Simulation summary

Formula	Space group	Case	measured	Method	Remark	Result
cubic NiAlPb	#216	-	-	PBEsol+DMFT	-	largest lasting moment of a d shell in the paramagnet 0.000 μB; largest instantaneous moment of a d shell 0.941 μB; mass enhancement of the quasiparticles 1.083
gahnite (zinc aluminate)	-	start: HSE06	-	G₀W₀@HSE06 (with r²SCAN's spin-orbit coupling added)	-	least direct gap by G0W0 from HSE06 with spin-orbit coupling 7.59 eV; excess of the least direct gap over the band gap by G0W0 from HSE06 with spin-orbit coupling 0.00 eV
triclinic C15H12FN3O2	#2	-	-	r²SCAN+rVV10	-	volume 9.7 Å³/atom
amorphous In76Ga12Sn12 oxide	-	-	-	r2SCAN meta-GGA	a learned potential made the glass	static dielectric constant 16.369
pyrochlore gadolinium hafnate	-	-	-	r2SCAN meta-GGA	-	energy above hull 0.0 meV/atom; cohesive energy 7.49 eV/atom; density 8.90 g/cm³; formation energy with spin-orbit coupling -3.797 eV/atom
CsCu3TiSe4	P21/m	-	-	DD-r²SCANH with spin-orbit coupling	-	calculated band gap 2.45 eV
cubic Pd6Ag2S	#225	-	-	r2SCAN meta-GGA	-	states at the Fermi level per eV per atom of its element (Pd 4d) 0.28; states at the Fermi level per eV per atom of its element (Ag 4d) 0.024; states at the Fermi level per eV per atom of its element (S 3p) 0.40
orthorhombic CaPdIn2	#63	-	-	r2SCAN meta-GGA	-	rms displacement along one axis at 298 K (Ca) 0.111 Å; rms displacement along one axis at 298 K (Pd) 0.097 Å; rms displacement along one axis at 298 K (In) 0.098 Å
monoclinic CrSnSe3	#11	-	-	r²SCAN+rVV10	-	largest spin moment within a sphere 2.98 μB
cubic Y4PdZn	#216	-	-	r2SCAN meta-GGA	-	formation energy -0.43 eV/atom
rhombohedral CdB	#166	-	-	DFT (PBEsol)	-	lowest optical phonon at the zone centre (negative if imaginary) 51.67 cm⁻¹
RbZn4(BO3)3	P2/c	N on O's site, site 4g at 0.27 0.3 0.04	-	r²SCAN with HSE06 band edges	-	emission width at 300 K (electron capture at charge 0) 0.74 eV
TiAl3-type VPt3	-	Ir atom occupying a vanadium lattice site (Ir_V), 1 out of 8	-	r2SCAN meta-GGA	-	lattice constant a 3.865 Å; lattice constant c 7.901 Å; mean distance from the doped site to its 12 nearest neighbours 2.776 Å; change in volume per atom 0.187 %
chalcopyrite magnesium silicon arsenide	#122	Y atom occupying a Mg lattice site (Y_Mg), 1 out of 16	-	HSE06 hybrid DFT	doubtful	net spin moment of the cell 1 μB
hexagonal TiMo2ZnC2	#194	(10-12)-oriented surface	-	r2SCAN meta-GGA	-	surface energy 2.34 J/m2
hexagonal VAt3	#193	-	-	r²SCAN+rVV10	-	magnetic moment 0.50 μB/atom
triclinic C10H14O4Pt	#2	-	-	mBJ	doubtful	hole mass (harmonic mean over directions) 2.992 m_e
Mg3V2O8	R-3m	Si on V's site	-	r²SCAN with HSE06 band edges	further charges may be stable	emission width at 300 K (electron capture at charge 0) 0.55 eV
monoclinic KGaP4O12	#12	-	volume = 14.46 Å³/atom (diffraction)	r2SCAN meta-GGA	-	volume 14.5 Å³/atom
interface of BiLuO3 with LaScO3 on BiLuO3(001)	-	-	-	a dielectric-dependent hybrid with spin–orbit coupling	-	hole barrier from the first layer into the second 0.865 eV; calculated first layer's gap 3.557 eV; calculated second layer's gap 5.973 eV
hexagonal silver cobalt oxide	#194	Co interstitial (Co_i), growth conditions giving the lowest defect formation energy	-	r²SCAN with HSE06 band edges	-	formation energy with Fermi level at valence band top (charge +1) 2.90 eV; formation energy with Fermi level at valence band top (charge 0) 4.21 eV; formation energy with Fermi level at valence band top (charge -1) 7.06 eV
orthorhombic SrCuScSe2S	#63	vacancy on the Sc sublattice (V_Sc), growth conditions giving the lowest defect formation energy	-	r²SCAN with HSE06 band edges	-	formation energy with Fermi level in mid gap 1.11 eV
Bi2Ti4O11	C2/c	Bi vacancy, in the growth that favours it most	-	r²SCAN with HSE06 band edges	-	formation energy with Fermi level at valence band top (charge +1) 2.36 eV; formation energy with Fermi level at valence band top (charge 0) 4.09 eV; formation energy with Fermi level at valence band top (charge -3) 7.31 eV
orthorhombic Mn2CoPt2Fe3	#38	-	-	PET-OMat-S (machine-learned potential)	-	formation energy -0.11 eV/atom
SrAgO2	C2/m	-	-	r2SCAN meta-GGA	without LO-TO splitting	highest zone-center phonon 515 cm-1
monoclinic Cu2Al2GeO6	#12	-	-	optB88-vdW	doubtful: it includes the strain energy of another functional's geometry	formation energy -2.18 eV/atom
monoclinic SrLa2F8	#8	-	-	r2SCAN meta-GGA	-	field gradient Vzz (Sr) 6.13 ×10²¹ V/m²; field gradient's asymmetry (Sr) 0.10; quadrupole coupling size (Sr) 45.2 MHz; highest NQR line (Sr) 7.52 MHz; field gradient Vzz (La) 13.4 ×10²¹ V/m²; field gradient's asymmetry (La) 0.20
hexagonal Ta3AuC2	#194	-	-	r2SCAN meta-GGA	-	mean Bader charge (Ta) 1.73 e; mean Bader charge (Au) -1.15 e; mean Bader charge (C) -2.03 e
orthorhombic Zr6IrCu5	#65	-	-	r2SCAN meta-GGA	-	states at Fermi level with spin-orbit coupling 0.85 per eV per atom; cohesive energy with spin-orbit coupling 5.22 eV/atom
tetragonal SrZrNi2	#123	-	-	DFT (PBEsol)	-	elastic Debye temperature 294.1 K
orthorhombic B3N2P	#44	+3.6% equibiaxial strain in (100)	-	r2SCAN meta-GGA	-	lowest optical phonon at the zone centre (negative if imaginary) 386.1 cm⁻¹
orthorhombic CuAlSeS	#24	N atom occupying a S lattice site (N_S), growth conditions giving the lowest defect formation energy	-	r²SCAN with HSE06 band edges	further charges may be stable	formation energy with Fermi level in mid gap 1.43 eV